Calculated properties

BaSnAs$_2$ [I$\bar{4}$2d] by r2SCAN+rVV10 → E$_{hull}$ 51 meV/atom, cohesive energy of the solid 3.70 eV/atom, mass per unit volume 5.42 g/cm^3, formation energy with SOC -0.744 eV/atom
CsAu$_2$As [Cmcm] by r2SCAN → calculated energy band gap 1.07 eV
C$_6$H$_{12}$CuN$_2$O$_4$ [P2$_1$/c] by r2SCAN+rVV10 → volume per atom 8.0 A^3/atom [observed: volume 8.45 Å³/atom (123 K, diffraction)]
WNb$_3$C$_4$ [P$\bar{6}$m2] by PBEsol → electron-phonon resistivity at 300 K 39.5 micro-ohm cm
Mg$_3$CuZn$_2$ [Cmcm] by r2SCAN → main component V$_{zz}$ of the EFG tensor at Cu -0.59 ×10²¹ V/m², Cu quadrupolar asymmetry parameter η$_Q$ 0.60, magnitude of e²qQ/h at the Cu site 3.12 MHz, highest-frequency Cu NQR line 1.65 MHz, main component V$_{zz}$ of the EFG tensor at Zn -4.07 ×10²¹ V/m², Zn quadrupolar asymmetry parameter η$_Q$ 0.15
Cmcm HfSi2(021) on R-3m RbSmS2(0001) by r2SCAN+rVV10 (remark: this method failed a lab check: work of separation) → ideal work of separation 0.31 J/m2
CuSb$_3$(PO$_4$)$_6$ [R3] by r2SCAN (remark: without LO-TO splitting) → highest Γ-point phonon frequency 1248 1/cm
Pbcm PbO(100) on P21 Te2O5(001) by r2SCAN+rVV10 → ideal work of separation 0.274 J/m2, shortest interatomic distance across the interface 2.99 angstrom, dipole-induced potential shift at the interface -0.265 eV
C$_{14}$Cl$_{10}$ [P$\bar{1}$] by r2SCAN+rVV10 → average Bader volume per C atom 9.1 Å3, average Bader volume per Cl atom 27.0 Å3
K$_3$NaW$_2$O$_8$ [C2/c], free carriers (electrons) by r2SCAN+SOC (remark: The electrons are so heavy that they may hop rather than move in bands, which the calculation assumes) → Seebeck coefficient S at T = 600 K and doping concentration 1e+18 cm⁻³ -741 uV/K, Seebeck coefficient S at T = 600 K and doping concentration 1e+19 cm⁻³ -542 uV/K, Seebeck coefficient S at T = 600 K and doping concentration 1e+20 cm⁻³ -344 uV/K, Seebeck coefficient S at T = 600 K and doping concentration 1e+21 cm⁻³ -148 uV/K
RaPoI [Immm] by r2SCAN shifted to the HSE06 gap+SOC → RI at 589 nm (along a) 2.30, index of refraction for b-polarized light (589 nm) 2.68, refractive index at 589 nm for light polarized along c 2.27
D03 Fe$_3$Si, under uniaxial strain of -2.4% in the [001] direction by LDA+SOC → near-Fermi-level density of states (DOS, window half-width ≈ 0.2 eV) 1.004 states/eV per atom, largest atomic spin magnetic moment 2.419 μ_B, maximum absolute local orbital moment 0.051 μ_B [observed: unstrained Fe3Si (DO3 ordered, Fm-3m): ordered moment 1.35 μB (for Fe, polarized neutron diffraction)]
Ta$_2$Se [P4/nmm], -1% isotropic strain within the (001) plane by rVV10 → volume per atom 19.6 A^3/atom [observed: unstrained Ta2Se (P4/nmm): volume 18.67 Å³/atom (diffraction)]
ScHfCu$_2$Al$_4$ [Amm2] by r2SCAN → bulk modulus K 117 GPa
cubic MgO(100) on trigonal BaMg$_2$P$_2$(10$\bar{1}$1) by r2SCAN+rVV10 → ideal work of separation 0.51 J/m2, shortest interatomic distance across the interface 2.09 angstrom, dipole-induced potential shift at the interface -0.13 eV
Cu$_2$HfTe$_2$Se [C2/m] by r2SCAN (remark: without LO-TO splitting) → highest Γ-point phonon frequency 219 1/cm